DFT results

According to r²SCAN, Rh2ZrIn in Fm-3m has a L* value of 69, a CIE a* of 4, a CIELAB b* of -8 and a C* (CIELAB color) of 9. At the r²SCAN level, orthorhombic CaB3O5(OH) in Pna21 shows a bulk modulus K of 105 GPa. At the r²SCAN level, the (010) monoclinic K2NHS2O6 surface in C2/c (remark: perhaps lowered by a distortion) shows a surface energy per unit area of 0.2 J m-2. According to r2SCAN and r2SCAN+rVV10, rhombohedral Na3SmBr6 in R-3 has a wavenumber of the highest-lying longitudinal polar phonon of 214 cm^-1. At the HSE level, a P atom occupying a S lattice site (P_S) in rhombohedral KNdS2 in R-3m (remark: further charges may be stable; 4f levels left out) shows a (+3/0) CTL above the VBM of 0.99 eV, a (+3/0) CTL below the CBM of 2.14 eV, a (0/−1) CTL above the VBM of 1.31 eV and a (0/−1) CTL below the CBM of 1.81 eV. At the r2SCAN+U level, orthorhombic Sr4NiTaO8 in Cmmm shows a ρ of 6.18 g/cm³ and an energy relative to competing phases of -13 meV atom⁻¹. According to r²SCAN, orthorhombic ordered In0.75Ga0.25P in Amm2 (+1.5% isotropic strain within the (001) plane) has a cell length a of 4.155 angstrom, a cell parameter along the b axis of 8.316 angstrom, a c lattice constant of 11.42 angstrom, a ρ of 4.530 g/cm³, an average nearest-neighbor distance of 2.473 angstrom and a shortest bond length from P to its first coordination sphere of 2.408 angstrom. At the r²SCAN level, Li2CuRuF8 in Cmmm shows a total magnetic moment per atom of 0.0 μB per atom. At the r²SCAN level, tetragonal CaHfIr2Al in I-4m2 shows an EFG V_zz (Al) of 0.86 ×10²¹ V/m², a quadrupole asymmetry parameter for aluminum of 0.00, an abs(C_Q) for Al of 3.04 MHz and a highest zero-field quadrupole resonance frequency of the Al nuclei of 0.912 MHz. According to r2SCAN+U, KCeO2 in R-3m has an energy above the convex hull of 0.0 meV atom⁻¹ and a ρ of 4.87 g/cm³. At the r²SCAN level, orthorhombic LuY7O12 in I212121 (temp. 600 K) shows a median heat-carrier MFP of 59 nm, a thermal-conductivity-weighted median phonon group velocity of 3.3 km s⁻¹ and a median τ_ph (heat carriers) of 15 ps. At the HSE level, Mn2AlB2 MAB phase in Cmmm (remark: doubtful: the run may have ended in a false, metastable or unconverged electronic or spin state) shows a density of electronic states g(E) within roughly 0.2 eV on either side of the Fermi level of 0.102 states/eV per atom, a spin polarisation near the Fermi level of 99.25 % and a highest spin moment of any atom of 0.624 Bohr magnetons. Experimentally, it has an ordered moment of 0.71 μB (for Mn, 1.6 K, neutron powder diffraction). At the r2SCAN+rVV10 level, monoclinic La3Hg2Sn4 in C2/m shows a density of electronic states g(E) within roughly 0.2 eV on either side of the Fermi level of 0.354 states/eV per atom. According to r2SCAN+rVV10, Im-3m Li(100) on Fm-3m CdO(100) has a minimum atom–atom distance between film and substrate of 1.81 angstrom and an interface dipole Δ of -0.48 eV. According to r2SCAN shifted to the HSE06 gap, Li4GeSiO6 in C2 has a RI (λ = 589 nm, ⊥ ab plane) of 1.72, a refractive index for 589 nm light polarised parallel to the b-axis of 1.76 and a refractive index n_a at 589 nm of 1.76. At the vdW-DF2 level, rhombohedral Ni3S2 shows an E_form of -0.3 eV per atom. In experiments on it, the formation enthalpy is -216.3 kJ/mol (hexagonal, 298 K). According to r²SCAN, trigonal Fe2AgGe in P-3 has a ρ of 8.61 g/cm³, an energy relative to competing phases of 62 meV atom⁻¹, a crystal binding energy relative to isolated atoms of 4.01 eV per atom and a DOS(E_F) of 0.39 per eV per atom. At the r2SCAN+rVV10 level, Sc2I2Br in C2/m shows a hole effective mass at 28° from the normal to the ab plane of 1.9 m_e, a b-axis hole mass m_h,b of 5.1 m_e and an effective mass of holes in a direction inclined at 3° to [10−1] of 9.1 m_e. At the r²SCAN level, tetragonal Mg2Pd5Bi in I4/mmm shows an occupation n_4d per Pd atom of 9.5, an occupied Pd 4d band center relative to the Fermi level of -2.82 eV, an occupation n_6s per Bi atom of 1.8, an occupied Bi 6s band center relative to the Fermi level of -11.12 eV, an occupation n_6p per Bi atom of 3.1 and an occupied Bi 6p band center relative to the Fermi level of -4.13 eV. According to r²SCAN, triclinic Sr2Cu(SeO3)3 in P-1 has an energy above the convex hull of 3 meV atom⁻¹, a crystal binding energy relative to isolated atoms of 4.35 eV per atom and a ρ of 4.59 g/cm³. At the r²SCAN level, monoclinic InGa2N3 in Cc shows a mean atomic volume of 13 A^3/atom. At the r2SCAN+rVV10 level, La9GaSe11 in C2 shows a theoretical electronic band gap of 0.0 eV. At the r2SCAN+rVV10 shifted to the HSE06 gap level, triclinic C11H11N3S2 in P-1 shows an E_onset (direct absorption, α = 1/μm) of 3.78 eV, a theoretical absorption onset relative to the band gap of 0.10 eV, an E_onset (direct absorption, α = 10/μm) of 3.91 eV, a 589 nm absorption coefficient due to k-conserving transitions of 0.00 per μm and an ideal solar cell efficiency for a 0.5 μm thick absorber with direct absorption only of 0.3 %. According to r2SCAN-L, rhombohedral CsYSe2 in R-3m (cell parameters taken from CsLaSe2) has a theoretical electronic band gap of 2.3 eV. At the r2SCAN+rVV10 level, a-Zr0.37Al0.34Ta0.29Ox (remark: a learned potential made the glass) shows a harmonic vibrational heat capacity per unit mass at 500 K of 0.507 J g⁻¹ K⁻¹ and a harmonic vibrational heat capacity per unit mass at 600 K of 0.528 J g⁻¹ K⁻¹. At the HSE level, Al on the Se site (Al_Se) in chalcopyrite AgAlSe2 in I-42d shows a (0/−1) CTL above the VBM of 1.68 eV and a (0/−1) CTL below the CBM of 0.63 eV. At the r2SCAN+U level, trigonal CrCmTeO6 in P-31c shows a site-projected magnetic moment of Cr of -2.42 Bohr magnetons and a Cm local moment m_Cm of 6.46 Bohr magnetons. According to r2SCAN with HSE06 band edges, N vacancy in Si2(CN2)N2 in Aea2 (site 8b at 0.03 0.09 0.06) (remark: further charges may be stable) has an emission FWHM at 300 K for hole capture in charge state 0 of 0.80 eV. According to r²SCAN, tetragonal Ag2Au9Ge in P4/mmm has a volume-normalized absorption cross section of a small nanosphere in water (400–700 nm) of 24 μm²/μm³ and a volume-normalized absorption cross section of a small nanosphere in water (700–1350 nm) of 2.6 μm²/μm³. At the r2SCAN with HSE06 band edges level, a vacant O site (Va_O) in orthorhombic Y3O4Br in Cmcm (Wyckoff 4c, x = 0, y = 0.57, z = 0.25) shows a zero-phonon energy for hole capture at a centre of charge +1 of 2.89 eV and a ⟨ħω⟩ (h⁺ capture, initial q = +1) of 36 meV. According to optB86b-vdW, TiF4 in I4/mmm has an E_form of -3.4 eV per atom. When TiF4 (Pnma) is measured, the formation enthalpy is -1649.3 kJ/mol (298.15 K). At the r2SCAN+U level, monoclinic Li4Fe5Sb3O16 in Cm shows an occupation n_3d per Fe atom of 5.9, an iron 3d band centre (filled states only, valence band top at zero) of -5.58 eV, an occupation n_5s per Sb atom of 0.7, an antimony 5s band centre (filled states only, valence band top at zero) of -9.76 eV, an occupation n_5p per Sb atom of 1.1 and an antimony 5p band centre (filled states only, valence band top at zero) of -6.54 eV.